Calculated properties

Experiment gives In6S7 (P21/m) a volume of 22.86 Å³/atom (diffraction). Within MS2, monoclinic In6S7 (P21/m, monoclinic) is found to have a cell volume per atom of 23 Å³ per atom.
Experiment gives SrPbO3 (Pnma) a volume of 14.54 Å³/atom (diffraction). monoclinic SrPbO3 (C2/m, monoclinic) was studied in r²SCAN+rVV10, where its cell volume per atom equals 16 Å³ per atom.
K2SnCl6(110) (Fm-3m)/NaCl(110) (Fm-3m) was studied in r²SCAN+rVV10 with HSE06 band edges, where its band offset VBM(K2SnCl6) − VBM(NaCl) equals -0.02 eV and its band offset CBM(K2SnCl6) − CBM(NaCl) equals -3.01 eV.
Within DFT-r2SCAN, monoclinic KWMo2Te3 (P21/m, monoclinic) is found to have a formation energy of -0.5 eV/atom.
trigonal BaMg2Sb2 (P-3m1, trigonal) (carriers: electrons) was studied in PBEsol, with HSE06's band energies, where its acoustic-mode share of the resistance to electron transport, to the nearest 5 percent equals 10 % and its n-type density-of-states effective mass from HSE06 bands equals 1.17 m0.
monoclinic Au5PS4Cl2 (Cm, monoclinic) was studied in MACE-MPA-0 (machine-learned potential), where its formation energy equals -0.1 eV/atom.
Within DFT-r2SCAN, monoclinic NbV6Mo2 (C2/m, monoclinic) is found to have a mean Bader effective charge QB of Nb of 0.12 e, a mean Bader effective charge QB of V of 0.29 e and a mean Bader effective charge QB of Mo of -0.92 e.
Within DFT-r2SCAN, the (21-30) surface of hexagonal Na3Ca3AlP4 (P63mc, hexagonal) (terminated by Na (out of NaCa), with Ca, Na (out of NaAlP), P, P, Ca, Na, P, AlP (out of NaAlP), Ca (out of NaCa) and NaCa beneath) is found to have a γ_surf of 0.6 J m⁻².
tetragonal Hf2Pt9Zn (P4/mmm, tetragonal) was studied in DFT-r2SCAN, where its density of states at the Fermi level with spin-orbit coupling equals 0.56 per eV per atom and its cohesive energy with SOC equals 5.88 eV/atom.
trigonal Cs2PoF6 (P-3m1, trigonal) was studied in DFT-r2SCAN, where its mean atoms-in-molecules (AIM) basin volume for Cs equals 34.5 Å^3, its mean atoms-in-molecules (AIM) basin volume for Po equals 15.0 Å^3 and its mean atoms-in-molecules (AIM) basin volume for F equals 17.0 Å^3.
Within vdW-DF2, cubic HfRuIrAl (F-43m, cubic) is found to have a formation energy of -1.0 eV/atom.
The point defect Sb_Ge in orthorhombic Bi2GeO5 (Cmc21, orthorhombic) was studied in DFT-HSE06, where its charge-state transition level (+/−) referenced to the VBM equals 2.13 eV and its charge-state transition level (+/−) under the CBM equals 1.66 eV.
NaSrHg (Pnma) was studied in r²SCAN+rVV10, where its crystal density equals 5.37 g/cm3, its ΔE vs. competing phases equals 51 meV per atom, its atomisation energy per atom equals 1.62 eV/atom and its total density of states (TDOS) at EF equals 0.59 per eV per atom.
Within optB86b-vdW, monoclinic ordered Ge0.75Si0.25S2 (Cc, monoclinic) is found to have a formation energy of -0.4 eV/atom.
The point defect v_O⁰ in rhombohedral Sr3Ni2O6 (R-3c, rhombohedral) (O-rich limit) was studied in r²SCAN+U, where its total moment difference (final − initial) equals 0.0 μ_B.
Ti2VMoC4 (P2/m) was studied in DFT-r2SCAN, where its average DOS within approximately ±0.2 eV of the Fermi level equals 0.383 states/eV per atom.
Within r²SCAN shifted to the HSE06 gap, trigonal LaPdSbO6 (P312, trigonal) is found to have a direct absorption edge (α = 1 μm⁻¹) of 3.70 eV, a theoretical optical absorption onset relative to Eg of 0.15 eV, a direct absorption edge (α = 10 μm⁻¹) of 3.96 eV, a direct optical absorption coefficient α at λ = 589 nm of 0.00 per μm and a theoretical maximum power conversion efficiency of a 0.5 μm thick solar cell from direct absorption of 0.7 %.
Within DFT-r2SCAN, triclinic AgMgF6 (P-1, triclinic) is found to have an E_above_hull of 32 meV per atom, an atomisation energy per atom of 3.23 eV/atom and a crystal density of 4.12 g/cm3.
An O_N-O_N pair in β-Si3N4 was studied in PBE0 (remark: the host may rearrange around O_N–O_N(-2)), where its charge-state transition level (0/2−) referenced to the VBM equals 4.66 eV.
Cs4TeO5 (I4) was studied in r²SCAN+rVV10, where its cell volume per atom equals 23 Å³ per atom.
Within r²SCAN+rVV10, trigonal Y3SbSe2 (P-3m1, trigonal) is found to have a PDOS(EF) of yttrium 4d orbitals per eV per atom of Y of 0.64, a PDOS(EF) of antimony 5s orbitals per eV per atom of Sb of 0.005, a PDOS(EF) of antimony 5p orbitals per eV per atom of Sb of 0.088 and a PDOS(EF) of selenium 4p orbitals per eV per atom of Se of 0.064.
Within r²SCAN+rVV10 with HSE06 band edges, the point defect Mo_As in triclinic Ba(AsF6)2 (P1, triclinic) (Wyckoff site 1a, x = 0.49, y = 0.54, z = 0.26) is found to have a zero-phonon line for electron capture in charge state +1 of 4.05 eV, a lattice reorganization energy λ (e⁻ capture, initial q = +1) of 1.22 eV, a mean energy of the phonons coupled to electron capture by a center of charge +1 of 58 meV, a lower-bound Huang-Rhys factor for capture of an electron by the defect with charge +1 of 21.0, a classical electron capture barrier for charge state +1 of 1.64 eV and an Eem (radiative e⁻ capture, initial charge +1) of 2.83 eV.
Within r²SCAN + spin-orbit coupling, holes in the valence band of trigonal MgPdTeO6 (P-31c, trigonal) is found to have a Seebeck coefficient at 900 K and a carrier concentration of 1e+18 cm⁻³ of 850 μV/K, a Seebeck coefficient at 900 K and a carrier concentration of 1e+19 cm⁻³ of 652 μV/K, a Seebeck coefficient at 900 K and a carrier concentration of 1e+20 cm⁻³ of 453 μV/K and a Seebeck coefficient at 900 K and a carrier concentration of 1e+21 cm⁻³ of 253 μV/K.
tetragonal Cr2FeCo9 (P4/mmm, tetragonal) was studied in DFT-r2SCAN, where its PDOS(EF) of chromium 3d orbitals per eV per atom of Cr equals 0.59, its PDOS(EF) of iron 3d orbitals per eV per atom of Fe equals 0.46 and its PDOS(EF) of cobalt 3d orbitals per eV per atom of Co equals 0.86.